DFT results

In the lab, Sb2Te3 (R-3m) shows a band gap of 0.28 eV. Within r²SCAN+rVV10, Sb2Te3 (P-3m1) is found to have a calculated band gap of 0.36 eV.

V_O^0 in NaNd(SO4)2 (P-1, triclinic) (site 2i at 0.25 0.25 0.62, O-rich) was studied in r²SCAN, where its formation energy before relaxation equals 3.38 eV and its change in total magnetization ΔM (4f moments not counted) equals 0.0 Bohr magnetons.

Within r²SCAN+rVV10, MnZrSe3 (Pnma, orthorhombic) is found to have a magnetic moment per atom of 0.00 μB/atom.

Within r²SCAN+rVV10, HgSnSe (Cmme, orthorhombic) is found to have a K0 of 33 GPa.

An isolated sheet of SbBO3 (P-1, triclinic) (1 layer) was studied in rVV10, where its cleavage energy Ecl equals 0.48 J m⁻².

Within MS0, Ag3Sb (Pmmn, orthorhombic) (+1.5% biaxial strain in the (010) plane) is found to have a mean density of states in a window of roughly ±0.2 eV centred on EF of 0.207 states/eV per atom, a strain energy of 3.012 meV atom⁻¹ and an average in-plane stress (σxx + σyy)/2 (tensile > 0) of 1.889 GPa.

RbAu(SO4)2 (P-1, triclinic) (at 300 K) was studied in r²SCAN, where its median phonon MFP for thermal transport equals 3.1 nm, its median heat-carrier speed equals 1.7 km/s and its median phonon lifetime (heat-carrying modes) equals 2.3 ps.

Within HSE06, Cs3CuSiPoTe3 (P212121) is found to have a calculated minimum direct energy gap of 2.08 eV and a mass density of 4.76 g/cm^3.